compound	symmetry	system	method	remark	ΔH<sub>f</sub> [eV/atom]	lab value
cubic NbCo<sub>2</sub>	Fd-3m	-	MS1	doubtful: it includes the strain energy of another functional's geometry	-0.12	formation enthalpy = -13.7 kcal/mol (298 K)
orthorhombic Sc<sub>2</sub>Mn<sub>2</sub>Ni<sub>3</sub>Ru	Fmmm	-	DFT-r2SCAN	-	-0.39	-
trigonal CrMnAlC	P-3m1	-	DFT-r2SCAN	-	-0.15	-
AuBe5-type ZrCu<sub>5</sub>	-	-	WC	doubtful: it includes the strain energy of another functional's geometry	-0.14	-
Cs4UO2(PO4)2	P42/nmc	-	DFT-r2SCAN	-	-2.67	-
orthorhombic Y<sub>5</sub>FeAu<sub>2</sub>	Pbam	-	DFT-r2SCAN	-	-0.39	-
hexagonal V<sub>4</sub>ZnC<sub>2</sub>S	P-6m2	-	DFT-r2SCAN	-	-0.63	-
Ba2Pt3AgIn4	P-4m2	-	DFT-r2SCAN	-	-0.70	-
orthorhombic AcPuO<sub>5</sub>	Immm	-	r2SCAN+U	-	-2.86	-
monoclinic TlNpVO<sub>6</sub>	C2	-	r2SCAN+U	-	-2.37	-
FeB-type ThSi	-	-	optB88-vdW	-	-0.65	formation enthalpy = -126 kJ/mol (298 K)
orthorhombic Sc<sub>2</sub>Pd<sub>2</sub>HgAu	Amm2	-	PET-MAD-S 1.6 (machine-learned potential)	-	-0.80	-
orthorhombic LuB<sub>2</sub>C<sub>2</sub>	Pbam	-	DFT-PBEsol	-	-0.47	-
MnP-type PtGe	Pnma	-	PET-OMATPES (a learned potential that was trained on r2SCAN), at its own relaxed structure and not DFT's	-	-0.48	formation enthalpy = -90.79 kJ/mol, or -0.4705 eV/atom (direct synthesis calorimetry)
trigonal CdGeTe	P3m1	-	r2SCAN+rVV10	-	0.05	-
hexagonal BaAg<sub>2</sub>Ga	P6<sub>3</sub>/mmc	-	DFT-r2SCAN	-	-0.27	-
trigonal FeCo<sub>4</sub>Pd	P3m1	-	DFT-PBEsol	-	0.08	-
K2NiPbO4	P2/m	spins ferromagnetic	DFT-PBEsol	-	-1.10	-
orthorhombic CoRhGe<sub>2</sub>	Pmc2<sub>1</sub>	-	DFT-r2SCAN	-	-0.31	-
cubic Ta<sub>26</sub>C<sub>27</sub>	Fm-3m	-	DFT-r2SCAN	-	-0.64	-
Th2S3-type Ti<sub>2</sub>O<sub>3</sub>	-	-	r2SCAN+U	-	-3.08	Ti2O3 (β, R-3c): formation enthalpy = -1520.9 kJ/mol (298 K)
tetragonal SrCu<sub>4</sub>Ga<sub>2</sub>	I4/mcm	-	DFT-r2SCAN	-	-0.23	-
rhombohedral ZnSb<sub>2</sub>Te	R3m	-	r2SCAN+rVV10	-	-0.18	-
cubic Ba<sub>6</sub>Sr<sub>2</sub>Ni	Fm-3m	-	DFT-r2SCAN	-	0.01	-